First-principles data

At the r2SCAN level, GaFeMo2N (space group P4/mmm, No. 123) shows a calculated bandgap of 0.00 eV.

At the HSE06 level, Ni11Ge2Te4 (space group P4mm) shows a calculated bandgap of 0.00 eV.

Measurements on Hg2GeSe4 (low-temperature tetragonal, I-4) find a band gap of 1.17 eV. According to HSE06, Hg2GeSe4 (space group I-42m, No. 121) has a calculated bandgap of 1.40 eV.

At the r2SCAN level, Ta14Ag15O42 (space group P-1, No. 2) shows a calculated bandgap of 0.00 eV.

According to r2SCAN+rVV10, K3TlIn2Cl6 (space group C2/m) has a calculated bandgap of 3.34 eV.

At the HSE06 level, V2SrTl2O7 (space group R32, No. 155) shows a calculated bandgap of 3.43 eV.

At the HSE06 level, W12IrAl7O48 (space group P1, No. 1) shows a calculated bandgap of 3.91 eV.

At the r2SCAN level, In3GaSbAs3 (space group Amm2) (remark: doubtful: the gap is so narrow that the bands may be crossed or inverted) shows a calculated bandgap of 0.07 eV.

According to HSE06, NdK2P2S7 (space group P21/c, No. 14) (remark: 4f levels left out) has a calculated bandgap of 3.30 eV.

At the HSE06 level, B3As2Sb (space group Imm2) (-1.2% biaxial strain in the (010) plane) shows a calculated bandgap of 1.31 eV.

According to HSE06+D3(BJ), K2O (space group R-3m, No. 166) (fixed Tl2O cell) has a calculated bandgap of 0.67 eV.

As measured, TaYO4 (P2/c) has a band gap of 5.1 eV (powder, absorption edge and luminescence excitation). According to GW (G0W0@r2SCAN), M'-type TaYO4 has a calculated bandgap of 6.30 eV.

At the HSE06 level, PaSr3Na2S6 (space group C2/m, No. 12) shows a calculated bandgap of 2.13 eV.

At the HSE06 level, double perovskite BiLuSr2O6 shows a calculated bandgap of 3.60 eV.

According to r2SCAN, Pt2AuCu (space group P4/mmm) (on the lattice of Ni2AuCu) has a calculated bandgap of 0.00 eV.

According to HSE06, Ag12Al5In (space group P-62m) has a calculated bandgap of 0.00 eV.

At the rMS-RPBEl level, CeAg3As2 (space group P-3m1) (on the lattice of CeAg3Sb2) shows a calculated bandgap of 0.00 eV.

At the HSE06 level, YAlO3 (space group Pnma) (at 9 GPa) shows a calculated bandgap of 7.43 eV.

At the HSE06 level, CaPd2PH (space group Cmcm) shows a calculated bandgap of 0.00 eV.

According to HSE06, SrPb2SnTe4 (space group P4/mmm) has a calculated bandgap of 1.12 eV.

According to HSE06, HgPd4Li2Ge (space group R-3m, No. 166) has a calculated bandgap of 0.00 eV.

Measurements on Zn2PN3 (Cmc21) find a band gap of 3.8 eV (powder, 295 K, diffuse reflectance). At the DD-RSH-CAM level, wurtzite-derived Zn2PN3 shows a calculated bandgap of 4.92 eV.

At the HSE06 level, HfLa2LiS5 (space group Cmc21, No. 36) shows a calculated bandgap of 0.00 eV.

At the vdW-DF3-opt2 level, CdZn4Se3Te2 (space group Cm) (+1.6% biaxial strain in the (001) plane) shows a calculated bandgap of 0.52 eV.

Experiment gives Tl4SiS4 (phase not stated) a band gap of 2.2 eV. At the HSE06 level, Tl4SiS4 (space group Cc) shows a calculated bandgap of 2.47 eV.

According to r2SCAN+U, CoBPO6H2 (space group P3121, No. 152) has a calculated bandgap of 3.97 eV.

At the HISS level, Cu2IrMg (space group P4/mmm, No. 123) shows a calculated bandgap of 0.00 eV.

Experiment gives unstrained SiO2 (amorphous) a band gap of 8.9 eV (approximate). At the HSE06@PBE level, SiO2 (space group P6222) (+0.8% uniaxial strain along [0001]) shows a calculated bandgap of 7.51 eV.

At the HSE12s level, the (001) surface plane of TlKCl4 (space group I41/a, No. 88) (3.8 Å thick) shows a calculated bandgap of 4.76 eV.

At the DD-PBE0 level, beta-C2H2O4 (at a pressure of 3 GPa) shows a calculated bandgap of 6.99 eV.

According to r2SCAN, ZnNi2Si2 (space group I4/mmm) has a calculated bandgap of 0.00 eV.

At the HSE06 level, Cd2SeS (space group I-42d) shows a calculated bandgap of 1.79 eV.